Computed values

Formula; Space group; Case; Method; Remark; Calculated band gap [eV]; experimental value
zinc indium tin phosphide ZnIn2SnP4; I-42m; -; HSE06; -; 1.5; -
AgHg2InTe4; I-42m; -; HSE06; -; 0.5; -
Hf-Fe-In compound HfFe2In; P4/mmm; -; HSE06; -; 0.0; -
SrBi2Te4; R-3m; -; HSE06; -; 1.1; -
Ca3GeO; Pnma; -; GW (G0W0 from r2SCAN); -; 1.0; Ca3GeO (Imma): band gap = 0.8 eV (powder, diffuse reflectance)
SrMgGa3; I-4m2; -; LDA; -; 0.0; -
MgTiF6; R-3; -; HSE06; doubtful; 6.9; -
LiV2O6H; C2/c; -; HSE06; -; 4.5; -
Ta5C3Sb2; R-3m; -; HSE12s; -; 0.0; -
LaNiAs2; P4/nmm; -; HISS+SOC; -; 0.0; -
barium strontium tin oxide BaSrSnO4; Cmcm; -; HSE12; -; 4.9; -
cubic strontium tin oxide; -; -; HSE06; -; 3.1; SrSnO3 (Pnma): band gap = 3.93 eV
Pb3O4; P42/mbc; on the r2SCAN structure; mBJ; -; 1.9; band gap = 2.25 eV (red lead)
sodium mercury selenide NaHgSe; C2/m; +2% uniaxial strain along [001]; r²SCAN; -; 1.6; -
Sc6Pd5Bi; Immm; -; r²SCAN; -; 0.0; -
D0a TiCu3; -; -3% uniaxial strain along [010], other dimensions held; OFR2; -; 0.0; -